DFT results

Measurements on CdCr2Se4 (Fd-3m) find a volume of 22.12 Å³/atom (diffraction). We ran vdW-DF2 on cadmium selenochromite spinel and found that its average volume per atom is 24.9 Å^3/atom.
We ran r2SCAN+rVV10 on AuAsTe (No. 2) and found that its absorptive part ε_2 of the interband dielectric function averaged from 800 to 2500 nm is 18.